Q: What does r2SCAN give for Ge₆Hf₂Nb (C222)?
A: The mean imaginary dielectric constant ε₂ due to interband transitions at wavelengths of 800 to 2500 nm is 32.

Task: estimate the HSE06 result for Ag₂Br₈CaCe (P2/m).
Answer: calculated electronic band gap 1.16 eV

Q: What does SG4 give for Rb₂Sn₂SrTe₄ (C2/m)?
A: The CBM effective mass is 0.24 m₀.

Q: What does rev-vdW-DF2 give for As substituting for P in Sc8P3S4O (R-3m) (1 in 6)?
A: The DOS near E_F (about ±0.4 eV) is 0.414 states/eV per atom.

Q: What does r2SCAN give for GaLaMg₂Si (I4mm) (remark: metallic, and in good metals electrons carry most of the heat)?
A: The B/G is 1.46, the longitudinal sound velocity is 5.36 km s⁻¹, the transverse elastic wave velocity v_t is 3.21 km s⁻¹, the average acoustic velocity is 3.55 km s⁻¹, the Debye characteristic temperature is 376 K and the κ_ph,min is 0.83 W/m-K.

Q: What does PBEsol+SOC give for CsCuAlF6 (C2)?
A: The largest single-site spin moment (m_max) is 0.713 μ_B and the maximum absolute site-resolved orbital moment m_orb is 0.059 μ_B.

Task: estimate the r2SCAN result for CuGa₃Sc₂ (Pmm2).
Answer: shear modulus μ 65.6 GPa, modulus of elasticity 160 GPa, Poisson coefficient 0.22, crystallographic density D_x 5.90 g/cm3, bulk modulus 92.7 GPa and universal anisotropy index (5G_V/G_R + K_V/K_R − 6) 0.35

Q: What does r2SCAN+rVV10 give for Ge₃SbSe₆ (P2₁/m)?
A: The plasma energy ħω_p is 1.32 eV, the rms Fermi velocity ⟨v_F²⟩^(1/2) is 2.92 ×10⁵ m/s, the ρ·λ is 92.0 ×10⁻¹⁶ Ω m², the lowest plasma frequency ω_p is 0.35 eV, the largest principal plasma frequency is 2.11 eV and the ρ × λ (best axis) is 36.1 ×10⁻¹⁶ Ω m².

Q: What does r2SCAN with HSE06 band edges give for the N_{Se} defect in CdCu₂S₂Se₂Si (C2) (in the growth regime where the defect forms most readily) (remark: further charges may be stable)?
A: The formation energy (charge 0, Fermi level at VBM) is 3.23 eV and the formation energy (charge -1, Fermi level at VBM) is 3.69 eV.

Q: What does r2SCAN+rVV10 with HSE06 band edges give for the F_{S} defect in Cd₂HgS₃ (Cc) (Wyckoff site 4a, (x, y, z) = (0.37, 0.42, 0.12), atomic chemical potentials minimizing the defect formation energy)?
A: The formation energy (charge +1, Fermi level at VBM) is -0.17 eV and the formation energy (charge -1, Fermi level at VBM) is 2.59 eV.

Task: estimate the PET-MAD-S 1.6 (machine-learned potential) result for BaCdOPo (P6₃mc).
Answer: bulk modulus B 44 GPa

Task: estimate the HSE06 + spin-orbit coupling result for holes in GeO₂ (C2) (remark: The holes are so heavy that they may hop rather than move in bands, which the calculation assumes).
Answer: maximum power factor divided by relaxation time at 300 K 10 ×10¹⁰ W/(m K² s) and maximum power factor divided by relaxation time at 600 K 12 ×10¹⁰ W/(m K² s)

Q: What does r2SCAN give for BrClH₂O₂Sr₂ (P3m1)?
A: The hole eff. mass (ab plane) is 2.1 m₀.

Task: estimate the r2SCAN with HSE06 band edges result for the Hᵢ defect in AlO₆SbSn (P3̄1c) (in the growth regime where the defect forms most readily).
Answer: formation energy with the Fermi level at midgap -0.67 eV

Task: estimate the r2SCAN+rVV10 result for Tl3SbBr6 (P42/m).
Answer: energy above hull (E_hull) 1 meV/atom, cohesive energy E_c 2.73 eV/atom, crystallographic density D_x 6.24 g/cm3 and formation energy with SOC -0.797 eV/atom

Task: estimate the HSE06 result for a random alloy of Zn0.75Mg0.25O (P63mc).
Answer: calculated band gap including spin-orbit coupling 3.08 eV and calculated E_g bowing factor 0.46 eV
As measured, Zn0.75Mg0.25O (alloy, P63mc) has a band gap of 3.83 eV (film, optical absorption).